Computed values

Crystal & Space group & Theory & Formation enthalpy [eV/atom] & experiment \\
\hline
tetragonal Cs$_3$SbS$_4$ (cesium thioantimonate(V)) & P$\bar{4}$2$_1$c, No. 114 & DFT-r2SCAN & -1.08 & - \\
hexagonal BaGe$_2$ (barium digermanide) & P6/mmm, No. 191 & DFT-r2SCAN & -0.54 & - \\
RbHTeO3 & Pc & DFT-r2SCAN & -1.31 & - \\
orthorhombic GaAlSnSb$_2$ & Pnma, No. 62 & HSE06+D3 & -0.12 & - \\
cubic WRu$_2$Ag & Fm$\bar{3}$m, No. 225 & DFT-PBEsol & 0.36 & - \\
tetragonal LaPd$_2$Si$_2$ & I4/mmm, No. 139 & DFT-r2SCAN & -0.96 & - \\
tetragonal EuNb$_2$Si$_2$C & P4/mmm, No. 123 & DFT-r2SCAN & -0.56 & - \\
hexagonal Zr$_5$Bi$_3$O & P6$_3$/mcm, No. 193 & DFT-PBEsol & -0.89 & - \\
trigonal TlBaBiCl$_6$ & P3, No. 143 & r2SCAN+rVV10 & -1.84 & - \\
AcSbP & P4/nmm & DFT-r2SCAN & -0.93 & - \\
AuCu3-type YIn3 & Pm-3m & DFT-r2SCAN & -0.53 & - \\
NaCuNiF6 & P42/m & r2SCAN+U & -2.19 & - \\
tetragonal Tl$_2$BiClF$_4$ & P4/mmm, No. 123 & r2SCAN+rVV10 & -2.11 & - \\
trigonal Li$_2$HfN$_2$ & P$\bar{3}$m1, No. 164 & DFT-r2SCAN & -1.37 & - \\
orthorhombic CsTlHfO$_3$ & Amm2, No. 38 & DFT-HSE06 & -2.19 & - \\
Sr2AsF & I-42d & DFT-r2SCAN & -2.19 & - \\
thortveitite (scandium pyrosilicate) & - & r2SCAN0 & -3.54 & - \\
tetragonal LaAc$_3$Sb$_2$ & P$\bar{4}$m2, No. 115 & DFT-r2SCAN & -0.94 & - \\
hexagonal CsScBr$_3$ & P6$_3$/mmc, No. 194 & r2SCAN+rVV10 & -1.95 & - \\
orthorhombic PON (phosphoryl nitride) & Ima2, No. 46 & DFT-PBEsol & -1.19 & PON (alloy, I-42d): formation enthalpy = -371.7 kJ/mol, or -1.284 eV/atom (298 K, high-temperature solution calorimetry in sodium molybdate melt) \\
monoclinic Al$_2$O$_2$ClF & P2$_1$/m, No. 11 & r2SCAN+rVV10 & -3.08 & - \\
tetragonal AlB$_2$P$_2$As & I$\bar{4}$m2, No. 119 & DFT (LDA) & -0.19 & - \\
tetragonal LaHoO₂Te & P4/mmm & DFT-PBEsol & -3.03 & - \\
RuB & I41md & DFT-r2SCAN & -0.33 & - \\